Computed values

- monoclinic OsBaO₅ (Cm, monoclinic): r2SCAN+rVV10 net magnetic moment 0.00 μB per atom
- hcp rhenium, ε_biax = +2.4% in the (0001) plane, all other strains zero: DFT (r2SCAN) lowest optical phonon at the zone centre (negative if imaginary) -59.62 cm⁻¹
- rhombohedral ScKSeS (R3̄m, rhombohedral): r2SCAN+rVV10 formation energy -1.97 eV per atom
- rock-salt HfC (Fm-3m), +1.5% uniaxial strain along [001]: DFT-PBEsol lowest optical phonon at the zone centre (negative if imaginary) 407.3 cm⁻¹, resistivity from phonons at 300 K (in the basal plane) 13.81 μΩ cm, resistivity from phonons at 300 K (along c) 14.93 μΩ cm, electron-phonon coupling constant λ 0.186, electrons' mean free path at 300 K 22.72 nm [experiment: unstrained HfC (Fm-3m): resistivity = 37 μΩ cm (295 K, handbook value); unstrained HfC (rock salt, Fm-3m): resistivity = 45 μΩ cm]
- trigonal CeLi₂P₂ (P3̄m1, trigonal): DFT (r2SCAN) volume 19.9 Å³ per atom
- rhombohedral LuOCl (lutetium oxide chloride) (R3̄m, rhombohedral): r2SCAN+rVV10 lowest optical vibration at Γ 88 cm⁻¹, highest vibration at Γ, with the longitudinal shift 568 cm⁻¹, least principal static permittivity 4.75
- hexagonal NiMoP (P6̄2m, hexagonal): DFT-PBE density 8.31 g/cm³, energy above competing phases -44 meV/atom, cohesive energy 5.42 eV/atom, states at Fermi level 0.84 per eV per atom [experiment: density = 8.26 g/cm³ (ordered Fe2P (C22) type, measured density)]
- Zr6BeSb2 (P-62m): DFT (r2SCAN) volume 21.4 Å³ per atom
- trigonal In₂ZnPd₃ (P3̄m1, trigonal): DFT (r2SCAN) formation energy -0.55 eV per atom
- hexagonal MoC (molybdenum monocarbide) (P6₃/mmc, hexagonal), in the MoN lattice: DFT (LDA) density of states within about 0.2 eV of the Fermi level 0.356 states/eV per atom, mean Fermi velocity 3.716 10⁵ m/s
- scheelite-type hafnium(IV) silicate (I4₁/a, tetragonal): DFT (r2SCAN) calculated band gap 5.47 eV [experiment: HfSiO4 (amorphous): band gap = 6.0 eV]
- C (Fd-3m), at 16 GPa: GW (G0W0@PBE) calculated smallest direct gap 7.486 eV [experiment: C (Fd-3m) at ambient pressure: smallest direct gap = 7.3 eV (ultraviolet reflectance with Kramers-Kronig analysis)]
- tetragonal BaC2 (I4/mmm): r2SCANh calculated least direct gap 3.38 eV, density 3.87 g/cm³ [experiment: density = 3.895 g/cm³ (tetragonal, X-ray)]
- CsFeO3 (P63/mmc): r2SCAN+U calculated least direct gap 1.40 eV
- orthorhombic MoW₂TaC₄ (Pmm2, orthorhombic): DFT-PBEsol (remark: without LO-TO splitting) highest zone-center phonon frequency 747 cm⁻¹
- Ba2BeWO6 (R3m): PBE0 net magnetic moment 0.00 μB per atom